Calculated properties

We ran PET-OMAD-S (machine-learned potential) on α-anhydrous magnesium sulfate (MgSO4) (at 2.5 GPa) and found that its lowest q = 0 optical phonon frequency ν_opt (minus sign if imaginary) is 150.4 cm^-1, its average linear CTE at 300 K is 11.18 ×10⁻⁶ K⁻¹, its Grüneisen parameter at 300 K is 1.037, its Cp (300 K) is 96.30 J/(mol K) and its entropy at 298.15 K is 86.70 J/(mol K). Measurements on MgSO4 (Cmcm) at ambient pressure find a linear thermal expansion coefficient of 12.5 10⁻⁶/K (300 K, neutron powder diffraction). Measurements on MgSO4 (orthorhombic) at ambient pressure find a standard entropy of 91.6 J/(mol K) (298 K). Measurements on MgSO4 (phase not stated) at ambient pressure find a heat capacity of 96.5 J/(mol K) (298 K). We ran PET-OMAD-S (machine-learned potential) on fluorite-type PtSn2 and found that its lowest q = 0 optical phonon frequency ν_opt (minus sign if imaginary) is 128.4 cm^-1, its average linear CTE at 300 K is 12.75 ×10⁻⁶ K⁻¹, its Grüneisen parameter at 300 K is 1.961, its Cp (300 K) is 74.64 J/(mol K) and its entropy at 298.15 K is 132.69 J/(mol K).